Computed values

1. SrYAgS3 [C2/m]: r²SCAN shifted to the HSE06 gap refractive index at long wavelengths 2.40, electronic permittivity 5.78, refractive index at 589 nm 2.57, birefringence at long wavelengths 0.034, birefringence at 589 nm 0.057, onset of direct absorption at 1 per μm 2.64 eV
2. NaSr3Be3(BO3)3F4 [R3m], electron carriers: r²SCAN+SOC Seebeck coefficient at 600 K (doping 1e+18 per cm³) -503 μV/K, Seebeck coefficient at 600 K (doping 1e+19 per cm³) -307 μV/K, Seebeck coefficient at 600 K (doping 1e+20 per cm³) -131 μV/K
3. Nb2N (niobium subnitride) [P4_2/mnm]: HSE density of states within about 0.2 eV of the Fermi level 0.574 states/eV per atom
4. IrSnAs [Pmn2_1], neutral vacancy on the tin sublattice (VSn): r²SCAN+rVV10 change of the net moment by a vacancy 0.00 μB
5. Na3Ag3CuF8 [C2/m]: r²SCAN magnetisation 0.055 T
6. Cs2MgH4 [I4/mmm]: HSE (remark: without LO-TO splitting) highest zone-center phonon 1037 cm⁻¹
7. Co8Rh2Pt [C2/m]: r²SCAN plasma frequency 5.26 eV, rms Fermi velocity 4.04 ×10⁵ m/s, resistivity times mean free path 9.07 ×10⁻¹⁶ Ω m², lowest plasma frequency 5.08 eV, highest plasma frequency 5.50 eV, resistivity times mean free path along best axis 8.28 ×10⁻¹⁶ Ω m²
8. Sc8SiAs3Te4 [R-3m]: r²SCAN shear modulus 51.1 GPa, Young's modulus 126 GPa, Poisson ratio 0.23, density 5.08 g/cm³, hydrostatic bulk modulus 77.1 GPa, universal anisotropy index 0.42
9. LiAlSi [F-43m], (100) surface, ending in Si over LiAl and, on the other side, ending in LiAl over Si: r²SCAN mean surface energy 1.36 J/m², filled surface states above valence top 0.16 eV, mean tensile surface stress averaged over directions 1.1 N/m
10. TiC contact, (111) face, on the (0001) face of 4H-SiC, with tungsten on titanium sites at the interface, 3.05×10¹⁴ per cm²: r²SCAN (remark: the cell has a built-in field; an idealized interface; this method failed its lab check on Si and Ge) electron barrier 1.02 eV, hole barrier 1.58 eV
11. wurtzite magnesium monosulfide: r²SCAN+SOC valence split off energy 0.082 eV, valence spin splitting 0.00 meV, conduction spin splitting 0.00 meV
12. ErNiBC [P4/nmm]: r²SCAN absorption of a small sphere in water (400 to 700 nm) 17 μm²/μm³, absorption of a small sphere in water (700 to 1350 nm) 5.9 μm²/μm³
13. MnTe [F-43m]: HSE06+D3 volume 30 Å³ per atom; vs expt.: MnTe (P63/mmc): volume 25.20 Å³/atom (diffraction)
14. Rb3Cd2NiCl9 [P-3m1]: r²SCAN+U+rVV10 Curie Weiss temperature -49 K
15. Ta2FeB2 [P4/mbm]: r²SCAN, for its lowest face surface energy 3.22 J/m², work function 4.51 eV
16. Ba2AgAl [R3m]: r²SCAN+rVV10 formation energy -0.2 eV per atom